Calculated properties

r2SCAN predicts that CaAs2 (Cmcm) has a bare Drude plasma energy of 5.19 eV, a minimum unscreened ħω_p over polarizations of 0.92 eV, a lowest plasmon excitation energy of 16.22 eV, a −Re(ε)/Im(ε) at a wavelength of 633 nm of 0.52 and an opaque-surface solar absorptance α$_{sol}$ of 39 %.
HSE06 predicts that the (110) face of ZnSn$_{2}$O$_{5}$ (Cmcm, No. 63) (2 O termination above O, from the bulk band edges) has a surface IP of 7.46 eV.
r²SCAN+rVV10 predicts that V$_{6}$Si$_{5}$(010) on top of Ba$_{4}$Sb$_{2}$O(001) has a smallest cross-interface atomic separation of 2.90 Å and an interface dipole of 2.14 eV.
r²SCAN+rVV10 with HSE06 band edges gives the ScPd$_{3}$(110)/CaIn$_{2}$P$_{2}$(10$\bar{1}$0) contact (remark: this method failed a lab check: a barrier's change between two metals on one substrate) an n-type SBH of 1.28 eV and a p-type SBH of -0.14 eV.
r²SCAN+U gives Co$_{2}$SiO$_{4}$ (cobalt orthosilicate) (Fd$\bar{3}$m, No. 227) an energy above hull (E$_{hull}$) of 25 meV per atom and a ρ$_{calc}$ of 5.15 g/cm³. Measurements on Co2SiO4 (Fd-3m) find a density of 5.17 g/cm³ (spinel).
r²SCAN with HSE06 band edges gives $\mathrm{V_{Si}}$ in olivine-type Mg$_{2}$SiSe$_{4}$ an E(3-/4-) - E$_{VBM}$ of 2.56 eV and an E$_{CBM}$ - E(3-/4-) of 0.51 eV.
r²SCAN+rVV10 predicts that C$_{6}$H$_{4}$N$_{2}$O$_{4}$ (P2$_{1}$/c, No. 14) has an atomic volume of 9.9 Å³ per atom. In experiments on it, the volume is 10.37 Å³/atom (90 K, diffraction).
r2SCAN gives SrMgIr$_{2}$Si (P4/nmm, No. 129) a first-neighbor distance r(Ir–Si) of 2.39 Å, a first-neighbor distance r(Mg–Ir) of 2.72 Å and a first-neighbor distance r(Sr–Ir) of 3.13 Å.
r2SCAN predicts that BaNiUS$_{4}$ (P$\bar{1}$, No. 2) has an electron effective mass of 2.30 m0.
r²SCAN, for the best-conducting or the mean polarisation predicts that CaYP$_{2}$ (R$\bar{3}$m, No. 166) (remark: above a zero of ε1 at 1.47 eV that is too damped to count) has a lowest plasmon excitation energy (polarization-averaged or polarized along the best-conducting direction) of 15.83 eV.
HSE06 gives Sr$_{3}$Mn$_{2}$FeO$_{9}$ (P$\bar{3}$m1, No. 164) a theoretical energy gap for one spin direction of 2.00 eV.
r²SCAN+rVV10 predicts that melt-quenched amorphous ZnO–Ga$_{2}$O$_{3}$–Al$_{2}$O$_{3}$ (70.1 mol% ZnO, 18.8 mol% Ga$_{2}$O$_{3}$, 11 mol% Al$_{2}$O$_{3}$) (remark: a learned potential made the glass) has a volumetric mass density of 4.928 g/cm³, a Young's modulus (Y) of 97.471 GPa, an average number of nearest neighbors per cation of 4.252, an average bond length of 1.916 Å and an E$_{form}$ of -1.999 eV atom⁻¹.
HSE06 gives gamma-indium monoselenide (R3m, No. 160) a theoretical min. direct gap of 0.99 eV and a theoretical E$_{g}$^SOC of 0.96 eV. When it is measured, the smallest direct gap is 1.35 eV (rhombohedral) and the band gap is 1.25 eV (γ, single crystal, 298 K, PL peak energy, exfoliated multilayer flake about 20 nm thick, photoluminescence).
r²SCAN+rVV10 predicts that BaHfSe3 (Cmcm) has a m$_{e}$*[100] of 0.18 m0 and an electron mass parallel to the c-axis of 0.19 m0.
PBEsol gives $\mathrm{V_{Hf}}^{×}$ (site 2 of 2) in Hf$_{4}$InTe$_{8}$ (R$\bar{3}$m, No. 166) (26-atom cell) a DOS near E$_{F}$ (about ±0.4 eV) of 0.384 states/eV per atom.
r2SCAN predicts that MgZr$_{2}$Ir$_{2}$ (P4/mbm, No. 127) has a Zr 4d projected DOS at the Fermi level (states/eV per Zr atom) of 0.92 and an Ir 5d projected DOS at the Fermi level (states/eV per Ir atom) of 0.35.